r2SCAN meta-GGA gives amorphous Fe73Si17Nb10 (remark: a learned potential made the glass) a density of 7.28 g/cm³.
GW (G₀W₀@r2SCAN) predicts that SrSi2O5 (#64) has a computed least direct gap of 7.66 eV, a quasiparticle weight at valence top of 0.81, a quasiparticle weight at conduction bottom of 0.86, a computed band gap with spin-orbit coupling of 7.66 eV and a computed least direct gap with spin-orbit coupling of 7.66 eV.
r2SCAN meta-GGA predicts that langasite-type Ga2Ba3Ge4O14 (at a temperature of 600 K) has a frequency below which heat is carried in 100 nm grains (50%) of 55 cm-1 and a frequency below which heat is carried in 100 nm grains (90%) of 172 cm-1.
r2SCAN+SOC gives CB electrons in CdHgS2 (#31) (remark: The undoped crystal's own electrons and holes change the coefficient by 10 μV/K or more up to 10¹⁸ per cm³ at 900 K, and the second set's often at heavier doping and lower temperature too. Those values hang on the gap, and on giving electrons and holes the same relaxation time. r2SCAN usually makes a gap too narrow. HSE06 gives these bands a gap of 1.25 eV) a highest power factor over relaxation time (300 K) of 1.1 ×10¹⁰ W/(m K² s), a highest power factor over relaxation time (600 K) of 3.2 ×10¹⁰ W/(m K² s) and a highest power factor over relaxation time (900 K) of 5.8 ×10¹⁰ W/(m K² s).
r2SCAN meta-GGA predicts that Al6W2Nb (#21) has a reflectance at 589 nm of 50.64 %, a refractive index at 589 nm of 2.444, an extinction coefficient at 589 nm of 2.818, a refractive index at 193 nm of 2.185 and an extinction coefficient at 193 nm of 3.175.
r2SCAN meta-GGA predicts that TaTmSr2O6 (#14) has an electron Frohlich coupling of 2.76, an electron polaron binding of 198 meV, an electron polaron mass of 1.5 m_e and a mean longitudinal polar phonon of 69 meV.
HSE06 hybrid DFT predicts that Al on Si's site next to F on O's site in Si2N2O (Cmc21) has a binding energy (positive if they attract) (Fermi level at the valence band's top) of 0.74 eV, a binding energy (positive if they attract) (Fermi level at mid-gap) of 1.57 eV and a binding energy (positive if they attract) (Fermi level at the conduction band's bottom) of -0.43 eV.
r2SCAN meta-GGA gives Ir2Hf (#12) a unscreened plasma energy of free electrons of 4.54 eV, a least unscreened plasma energy over polarisations of 3.88 eV, a lowest plasmon of 14.78 eV, a sunlight absorbed by an opaque piece of 43 %, a daylight through a 10 nm film of 19 % and a width of hyperbolic range of 0.00 eV.
rev-vdW-DF2 gives KSrLa3Te10 (I4mm) a volume of 33 Å³/atom.
r2SCAN meta-GGA predicts that VFeCoNi (Pmmm) has a unscreened plasma energy of free electrons of 4.04 eV, a least unscreened plasma energy over polarisations of 3.68 eV, a lowest plasmon of 13.02 eV, a sunlight absorbed by an opaque piece of 37 %, a daylight through a 10 nm film of 9 % and a width of hyperbolic range of 0.00 eV.
r2SCAN+U gives UPb2KCl8 (#10) a hole mass (at 8° from [101]) of 30 m_e.
r2SCAN meta-GGA gives Sn4PdRh3Sr2 (#115) a plasma frequency of 4.02 eV, a rms Fermi velocity of 4.52 ×10⁵ m/s, a resistivity times mean free path of 14.8 ×10⁻¹⁶ Ω m², a lowest plasma frequency of 2.65 eV, a highest plasma frequency of 4.55 eV and a resistivity times mean free path along best axis of 11.5 ×10⁻¹⁶ Ω m².
r2SCAN meta-GGA gives Sn2PdRh3 (#65) an interband ε2 (0.5 eV) of 49, an interband ε2 (0.75 eV) of 50, an interband ε2 (1 eV) of 34, an interband ε2 (1.25 eV) of 26, an interband ε2 (1.5 eV) of 29 and an interband ε2 (2 eV) of 22.
HSE06+D3(BJ) gives Zr4Se7S (#8) an energy of formation of -1.6 eV/atom.
r2SCAN meta-GGA predicts that InPt5Ni2La2 (#127) has a mean interband ε2 from 800 to 2500 nm of 44.
SevenNet-l3i5 (machine-learned potential) predicts that Pd2B (#58) ((001)-plane biaxial strain: +1.5%) has a volume of 13 Å³/atom. In the lab, unstrained Pd2B (Pnnm) shows a volume of 12.47 Å³/atom (diffraction).